First-principles data

1. wurtzite-stannite CdCu₂SiSe₄, +3% uniaxial strain parallel to [010]: r2SCAN calculated smallest direct gap 0.767 eV
2. YSeO3F (P21/m), -1.5% uniaxial strain along [100]: r2SCAN+D3(BJ)-ATM calculated smallest direct gap 4.513 eV
3. orthorhombic Zn₂HgMgTe₄ (Amm2), under biaxial strain of +2% in the (010) plane, other dimensions fixed: HSE06 calculated smallest direct gap 1.202 eV, energy relative to the unstrained cell 7.589 meV/atom, mean in-plane stress, positive in tension 1.882 GPa
4. tetragonal Sc₂Sr₂O₅ (P4/mmm), lattice fixed to that of Ba₂Sc₂O₅: HSE06 calculated smallest direct gap 3.378 eV
5. Y4Al3GaO12 (P-1): HSE06 calculated smallest direct gap 7.430 eV
6. monoclinic GaInSSe₂ (Cc): AM05 calculated smallest direct gap 1.106 eV
7. trigonal ZnMg₅O₆ (P3̄m1), under an applied pressure of 10 GPa: DSH calculated smallest direct gap 7.554 eV
8. hexagonal AlAgO₂ (P6₃/mmc): HISS calculated smallest direct gap 4.777 eV
9. C6H2Br2N2O (P212121): HSE06+D3(BJ) calculated smallest direct gap 2.861 eV
10. tetragonal KHBr₂ (I4/mcm), shear strain of +3% between the [001] and [100] directions: PBE0 calculated smallest direct gap 6.174 eV
11. orthorhombic Zn₂Cd₂MgS₅ (Imm2), (100) surface, film 7.9 angstroms in thickness: HISS+SOC calculated smallest direct gap 3.483 eV
12. stannite-type SnHgCu₂S₄, (001) biaxial strain, ε = -1.5%: r2SCANh calculated smallest direct gap 0.641 eV [measured: unstrained SnHgCu2S4 (I-42m): band gap = 0.9 eV (powder, diffuse reflectance)]
13. Se (C2/c), +0.5% biaxial strain in the (001) plane: rev-vdW-DF2 calculated smallest direct gap 0.696 eV [measured: unstrained Se (P3221): smallest direct gap = 1.95 eV (at an unstated temperature)]
14. BaMgPtO3 (C2/m): r2SCAN+rVV10 calculated smallest direct gap 1.569 eV
15. monoclinic SnGe₂SeTe₂ (Cm): PBEsol (remark: doubtful: the gap is so narrow that the bands may be crossed or inverted) calculated smallest direct gap 0.136 eV
16. trigonal Zn₂BaAs₂ (P3̄m1): r2SCAN calculated smallest direct gap 0.609 eV
17. hexagonal GaBNAs (P6̄m2): GLLB-SC calculated smallest direct gap 0.725 eV
18. orthorhombic HfCuTlS₃ (Cmcm), (110) surface, film 3.5 angstroms in thickness: HSE06 calculated smallest direct gap 1.221 eV
19. monoclinic C₂N₄O₄Te₃ (C2/c), +1% uniaxial strain parallel to [100]: HSE06+D3 calculated smallest direct gap 1.320 eV
20. orthorhombic Ga₂InN₃ (Imm2), (100) biaxial strain, ε = +1%: PBEsol calculated smallest direct gap 0.559 eV
21. monoclinic Cu₄Cs₄Te₃Se (Cm): GW (G₀W₀@PBEsol) calculated smallest direct gap 2.457 eV
22. monoclinic ordered GeS₀.₅Te₀.₅ (P2₁/m), (010) surface, film 10.0 angstroms in thickness: HISS calculated smallest direct gap 1.439 eV
23. triclinic Bi₂SO₅ (P1): HSE06 calculated smallest direct gap 3.753 eV, hole mass (harmonic mean over directions) 0.837 m_e
24. orthorhombic PdCs₂S₂ (Immm), (010) surface, film 11.0 angstroms in thickness: HSE12s calculated smallest direct gap 1.851 eV